Experimental results

## HoNiBi (F-43m, 12 atoms per cell, polycrystal, powder X-ray diffraction)
Measured results
unit cell volume: 261 Å³, or 21.75 Å³ per atom

## URu2Si2 (I4/mmm, 10 atoms per cell)
Measured results
unit cell volume: 163.2 Å³, or 16.32 Å³ per atom

## Zn2AsHO5 (Pnnm, Z = 4, diffraction)
Measured results
unit cell volume: 434.3 Å³, or 12.06 Å³ per atom

## CaCrSi4O10 (P4/ncc, 64 atoms per cell, diffraction)
Measured results
unit cell volume: 823 Å³, or 12.86 Å³ per atom

## C17H15NO4 (P1, Z = 1, 293 K, diffraction)
Measured results
unit cell volume: 370.8 Å³, or 10.02 Å³ per atom

## LiNO3 (calcite type (NaNO3 structure), hexagonal cell, R-3c, hexagonal axes, 30 atoms per cell, 293 K)
Measured results
unit cell volume: 289.9 Å³, or 9.66 Å³ per atom

## ErMnO3 (hexagonal, P63cm, 30 atoms per cell)
Measured results
unit cell volume: 369.5 Å³, or 12.32 Å³ per atom

## CaTeO3 (P43, Z = 20, 295 K, diffraction)
Measured results
unit cell volume: 1626 Å³, or 16.26 Å³ per atom

## TlBa2CaCu2O7 (tetragonal, P4/mmm, 13 atoms per cell)
Measured results
unit cell volume: 189 Å³, or 14.54 Å³ per atom

## FeCo (CsCl type (B2), Pm-3m, Z = 1)
Measured results
unit cell volume: 23.27 Å³, or 11.64 Å³ per atom

## CdTe (sphalerite, F-43m, Z = 4)
Measured results
unit cell volume: 274.6 Å³, or 34.33 Å³ per atom

## KPb2 (P63/mmc, Z = 4, diffraction)
Measured results
unit cell volume: 413.3 Å³, or 34.44 Å³ per atom